PET-OMat-S+D3(BJ) (machine-learned potential) predicts that delafossite CuAlO2 (R-3m, rhombohedral) (4 GPa) has an average volume per atom of 9.7 Å^3/atom. In the lab, CuAlO2 (R-3m) at ambient pressure shows a volume of 10.04 Å³/atom (diffraction).
DFT-r2SCAN predicts that ScFe6Ga6 (P6/mmm, hexagonal) has an average volume per atom of 13.9 Å^3/atom. Measurements on ScFe6Ga6 (Immm) find a volume of 13.99 Å³/atom (diffraction).
PET-OMAD-S (machine-learned potential) predicts that löllingite (FeAs2) (5 GPa) has an average volume per atom of 14.3 Å^3/atom. As measured, FeAs2 (Pnnm) at ambient pressure has a volume of 15.24 Å³/atom (diffraction).
r2SCAN+rVV10 gives RbKCuBr4 (P21, monoclinic) an average volume per atom of 32.4 Å^3/atom.
DFT-r2SCAN predicts that HgBF4 (C2, monoclinic) has an average volume per atom of 15.2 Å^3/atom.
DFT-r2SCAN predicts that Mn2TiRuO6 (R3, rhombohedral) has an average volume per atom of 10.6 Å^3/atom.
r2SCAN+rVV10 gives double perovskite Ba2YSbO6 an average volume per atom of 14.9 Å^3/atom.
DFT-PBEsol predicts that MgZnSe2 (Cm) has an average volume per atom of 24.3 Å^3/atom.
HSEsol predicts that ZnTiS2Cl2 (P-3m1, trigonal) has an average volume per atom of 21.1 Å^3/atom.
DFT-r2SCAN predicts that EuNiAl4 (Pmma, orthorhombic) has an average volume per atom of 17.8 Å^3/atom.
DFT-r2SCAN predicts that MoSiC2 (P63mc, hexagonal) has an average volume per atom of 11.6 Å^3/atom.
DFT-r2SCAN predicts that Ta2CrCAs (Cmcm, orthorhombic) has an average volume per atom of 13.9 Å^3/atom.
DFT-PBEsol predicts that AlTiC2 (R-3m) has an average volume per atom of 9.8 Å^3/atom.
DFT-r2SCAN gives AuCu3-type LaSn3 an average volume per atom of 27.6 Å^3/atom. Measurements on LaSn3 (Pm-3m) find a volume of 27.34 Å³/atom (diffraction).
PBEsol+D3(BJ) gives GaAl2As3 (I-4m2, tetragonal) an average volume per atom of 22.4 Å^3/atom.
DFT-r2SCAN predicts that perovskite TbScO3 has an average volume per atom of 12.3 Å^3/atom. In the lab, it shows a volume of 12.39 Å³/atom (diffraction).
PET-OMAD-S (machine-learned potential) gives Lu (P63/mmc) (-2% uniaxial strain along [0001]) an average volume per atom of 26.7 Å^3/atom. Measurements on unstrained Lu (P63/mmc) find a volume of 29.50 Å³/atom (diffraction).
DFT (LDA) predicts that YB2C2 (P4/mbm) has an average volume per atom of 9.7 Å^3/atom.
r2SCAN+rVV10 predicts that TaBe4C3 (R-3m) has an average volume per atom of 7.8 Å^3/atom.
DFT-HSE06 predicts that hexagonal LaCl3 (P63/m, hexagonal) has an average volume per atom of 27.0 Å^3/atom.
rev-vdW-DF2 predicts that LiSrN (P42/mmc) has an average volume per atom of 17.9 Å^3/atom.
DFT-r2SCAN predicts that Ba3FeNbO7 (I4mm, tetragonal) has an average volume per atom of 15.1 Å^3/atom.
DFT-r2SCAN gives KYS2 (R-3m, rhombohedral) an average volume per atom of 25.9 Å^3/atom. As measured, it has a volume of 25.54 Å³/atom (293 K, diffraction).
DFT-HSE06 gives BeCN2 (Cm, monoclinic) an average volume per atom of 10.9 Å^3/atom.
DFT-r2SCAN predicts that BaBiNiRuO6 (R3, rhombohedral) has an average volume per atom of 12.9 Å^3/atom.
DFT-r2SCAN predicts that KNaBe2F6 (C2/m, monoclinic) has an average volume per atom of 13.5 Å^3/atom.
RPBE gives diamond-cubic Ge (4 GPa) an average volume per atom of 23.1 Å^3/atom. Experiment gives Ge (Fd-3m) at ambient pressure a volume of 22.64 Å³/atom (298 K, diffraction).
r2SCAN+rVV10 predicts that LaAlGe (I41md, tetragonal) has an average volume per atom of 23.3 Å^3/atom. Experimentally, it has a volume of 23.23 Å³/atom (diffraction).
DFT-r2SCAN gives NaTaSe2 (P-6m2, hexagonal) an average volume per atom of 20.3 Å^3/atom.
PET-OMAD-S (machine-learned potential) gives cubic CoGe an average volume per atom of 11.9 Å^3/atom.
DFT-r2SCAN predicts that ordered In0.75Al0.25N (R-3m, rhombohedral) has an average volume per atom of 11.6 Å^3/atom.
r2SCAN+rVV10 predicts that Cu2ZrCl6 (P-3, trigonal) has an average volume per atom of 22.5 Å^3/atom.